formula	symmetry	system	functional	remark	result	measured
2H-WS2	P63/mmc	+1% isotropic strain within the (0001) plane	HSE06+D3(BJ)	-	calculated band gap 1.42 eV	WS2 (layered van der Waals crystal, P63/mmc): band gap = 1.4 eV (300 K, ionic liquid-gated ambipolar transistor transfer curves)
P-4m2 AlGaAs2(112) [zincblende (110)]/Cmce KO(110) junction	-	-	r2SCAN+rVV10	-	work of separation 0.60 J/m²; shortest distance across 1.79 Å; interface dipole 1.92 eV	-
LiTlHPO3	C2	-	r2SCAN+rVV10 and r2SCAN	signs depend on the cell's orientation	piezoelectric stress coefficient (e34) -0.08 C/m²; piezoelectric stress coefficient (e36) 0.01 C/m²	-
CaBeZr2N4	Cmcm	-	r²SCAN	-	electron mass (along a) 0.22 m_e; electron mass (along b) 0.47 m_e; electron mass (along c) 0.83 m_e	-
BaAuIn	P-62m	-	r²SCAN	metallic, and in good metals electrons carry most of the heat	bulk over shear modulus 2.92; longitudinal sound speed 2.55 km/s; transverse sound speed 1.24 km/s; mean sound speed 1.39 km/s; Debye temperature 134 K; minimum lattice thermal conductivity 0.29 W/(m K)	-
Cd2Mg5Se7	R3m	-	AM05	-	hole mass (harmonic mean over directions) 0.494 m_e	-
CaScO(AsO4)	C2/c	-	r²SCAN	has imaginary modes	most imaginary phonon frequency -14 cm-1; highest phonon frequency 890 cm-1; highest longitudinal phonon frequency at gamma 888 cm-1	-
Ti4O2PSe	P-6m2	-	MACE-MPA-0 (machine-learned potential)	-	lowest optical phonon at the zone centre (negative if imaginary) 99.23 cm⁻¹	-
BaCaMgAs2	Cmc21	electrons	r2SCAN + spin-orbit coupling	The undoped crystal's own electrons and holes change the coefficient by 10 μV/K or more up to 10¹⁸ per cm³ at 900 K, and the second set's often at heavier doping and lower temperature too. Those values hang on the gap, and on giving electrons and holes the same relaxation time. r2SCAN usually makes a gap too narrow. HSE06 gives these bands a gap of 1.19 eV	highest power factor over relaxation time (300 K) 4.3 ×10¹⁰ W/(m K² s); highest power factor over relaxation time (600 K) 14 ×10¹⁰ W/(m K² s); highest power factor over relaxation time (900 K) 29 ×10¹⁰ W/(m K² s)	-
LaZrIr2Al	I-4m2	-	r²SCAN	-	elastic constant (C11) 152 GPa; elastic constant (C12) 129 GPa; elastic constant (C13) 116 GPa; elastic constant (C33) 192 GPa; elastic constant (C44) 1.9 GPa; elastic constant (C66) 42.9 GPa	-
TlAgICl	P3m1	-	r2SCAN + spin-orbit coupling	-	valence spin splitting 0.00 meV; conduction spin splitting 0.00 meV; conduction spin splitting coefficient α 0.06 eV Å	-
LiCa2Rh3	R-3m	-	r²SCAN	-	states at the Fermi level per eV per atom of its element (Ca 3d) 0.11; states at the Fermi level per eV per atom of its element (Rh 4d) 1.01	-
Pb2GeS4	P21/c	-	r2SCAN shifted to the HSE06 gap + spin-orbit coupling	-	calculated onset above band gap 0.25 eV; onset of direct absorption at 10 per μm 2.85 eV; direct absorption at 589 nm 0.00 per μm; efficiency of an ideal solar cell 0.5 μm thick by direct absorption 9.5 %	-
SrSi2O5 (110)	Cmce	half a layer of Si2O4 termination above SrSiO3, SrSiO3 and Si2O4, from the bulk band edges	r²SCAN	-	surface ionization energy 6.91 eV	-
BeMg3O4	I-42m	-	GGA-PBEsol	-	volume 10.5 Å³/atom	-
P31c Si3N4(10-10)/P-3m1 BaMg2P2(0001) heterojunction	-	-	r2SCAN+rVV10 with HSE06 band edges	-	valence offset (film less substrate) -1.20 eV; conduction offset (film less substrate) 3.19 eV	-
Y2MnCu3Ga4	P-4m2	-	r²SCAN	-	largest spin moment within a sphere 3.69 μB	-
ZnNi2WO6	R3	-	r2SCAN+U	-	bulk modulus 124 GPa	-
Au2MgZnAs2	P-4m2	-	HSE	-	lowest optical phonon at the zone centre (negative if imaginary) -47.44 cm⁻¹	-
ScTe (0001)	P63/mmc	half a layer of Te termination above Sc	r²SCAN	-	work function 4.29 eV	-
NaMg3CdP3	Pmm2	-	GGA-PBEsol	-	density 2.796 g/cm³; mean distance to the nearest neighbour 2.681 Å; lattice constant a 4.270 Å; lattice constant b 4.306 Å; lattice constant c 9.730 Å; mean distance from the Na site to its 20 nearest neighbours 3.825 Å	-
Cmce Ba5Sb4(100) on Pa-3 RuTe2(100)	-	-	r2SCAN+rVV10	-	work of separation 1.06 J/m²; shortest distance across 2.82 Å; interface dipole -0.400 eV	-
LiBa2CuAs2	P-6m2	-	HSE	-	calculated band gap 1.04 eV	-
YPt2CuAl	I-4m2	-	r²SCAN	-	field gradient Vzz (Y) 8.47 ×10²¹ V/m²; field gradient's asymmetry (Y) 0.00; field gradient Vzz (Cu) -0.78 ×10²¹ V/m²; field gradient's asymmetry (Cu) 0.00; quadrupole coupling size (Cu) 4.16 MHz; highest NQR line (Cu) 2.08 MHz	-